Calculated properties

Formula, Space group, System, Method, Remark, Result, experimental value
NaMgSb, P4/nmm, -, HSE06, -, calculated bandgap energy 1.59 eV, -
NaCl-type ScP, -, -, r2SCAN, -, intrinsic resistivity at 300 K 15.3 micro-ohm cm, -
hexagonal Na₃Sb, "P6₃/mmc, no. 194", -, PBE, -, crystallographic density Dx 2.66 g/cm^3; ΔE vs. competing phases -72 meV atom⁻¹; cohesive energy (E_coh) 1.93 eV per atom, "density 2.67 g/cm³ (hexagonal, calculated from crystal structure)"
monoclinic Cs₂Cr₂Cl₅F, "Cc, no. 9", -, r²SCAN+U+rVV10, -, maximal altermagnetic spin-splitting energy 0.24 eV; average altermagnetic spin splitting 0.073 eV; energy of the lowest non-altermagnetic order relative to the lowest altermagnetic order 12.2 meV per magnetic atom, -
TaMo, P4/nmm, -, "phonons alone in PBEsol, at 300 K", -, electron mean free path λ (300 K) 13.0 nm, -
tetragonal LaMnSbO, "P4/nmm, no. 129", -, r2SCAN, -, saturation magnetisation μ_0M_s 0.00 T, -
cubic KTaO₃, "Pm-3m, no. 221", -, r2SCAN, -, calculated bandgap energy 2.63 eV, band gap 3.6 eV (n-type)
cubic Na₄I₃F, "Pm-3m, no. 221", -, PBEsol, -, formation energy per atom -1.55 eV per atom, -
tetragonal Ti₂CN, "P4/mmm, no. 123", no spin, r2SCAN, -, crystallographic density Dx 5.17 g/cm^3; cohesive energy (E_coh) 6.94 eV per atom; Fermi-level density of states 0.31 per eV per atom, -
half-Heusler LiCaP, "F-43m, no. 216", -, r²SCAN+rVV10, -, crystallographic density Dx 1.91 g/cm^3; ΔE vs. competing phases 104 meV atom⁻¹; cohesive energy (E_coh) 3.56 eV per atom, -
KMn2AsSe, I4mm, element: Mn, r²SCAN+U+V (U and V by linear response), -, maximum local magnetic moment (r2SCAN+U+V) 4.38 μ_B, -
tetragonal Rb₃NiF₆, "I4/m, no. 87", -, r²SCAN+U, -, crystallographic density Dx 4.05 g/cm^3; ΔE vs. competing phases 10 meV atom⁻¹, -
orthorhombic GaAl₂AsS₃, "Pmm2, no. 25", -, HSE06, -, calculated bandgap energy 2.75 eV, -
rhombohedral Zn₂NCl, "R3m, no. 160", "2D sheet, 1 layer", PET-OMat-S+D3(BJ) (machine-learned potential), -, cleavage energy 0.34 J/m^2, -
Ni2Si, I4/mmm, on the lattice of Pt2Si, PBEsol, -, "N(E) within ~0.2 eV of EF 0.659 states/eV per atom; mean Fermi velocity ⟨vF⟩ 4.699 10⁵ m/s; maximum site-projected spin moment 0.000 μ_B; intraband plasma frequency ωp (isotropic average) 5.701 eV; Drude plasma frequency for light polarized in the basal plane 4.883 eV; ħω_p,c 7.057 eV", unstrained Ni2Si (Pnma): plasma energy 2.4 eV (optical)
triclinic KNaBe₂F₆, "P-1, no. 2", -, r²SCAN+rVV10, -, volume per atom 13.8 Å3/atom, -
orthorhombic Cu₂MnO₃, "Cmc2₁, no. 36", -, r2SCAN, -, crystallographic density Dx 5.55 g/cm^3; cohesive energy (E_coh) 4.31 eV per atom; Fermi-level density of states 0.47 per eV per atom, -
rhombohedral NaInS₂, "R-3m, no. 166", -, optB88-vdW, -, hole eff. mass (directional harmonic avg.) 0.812 m_0, -
GeSc₂Se₂Te₂, -, "2D sheet, two layers, turned 180°, Se over Se", rev-vdW-DF2, doubtful, ionization potential 5.38 eV, -
BaThTe4, P21, "gap: G0W0, wavelength: 1064, thickness: 500", derived from G0W0 from r²SCAN, -, bandgap calculated with G0W0 0.39 eV, -
AlB2-type LuB₂, -, -, r2SCAN, -, formation energy per atom -0.78 eV per atom, -
KAgI2, Cmc21, -, r²SCAN+rVV10, -, crystallographic density Dx 4.51 g/cm^3; ΔE vs. competing phases 16 meV atom⁻¹; cohesive energy (E_coh) 2.72 eV per atom, -
monoclinic Bi₂O₂Se, "C2/m, no. 12", -, HSE06+D3, -, formation energy per atom -0.88 eV per atom, "Bi2O2Se (I4/mmm): formation enthalpy -438 kJ/mol (at 298 K, from decomposition pressures)"
O3-NaRhO₂, "R-3m, no. 166", -, r2SCAN, -, formation energy per atom -1.35 eV per atom, -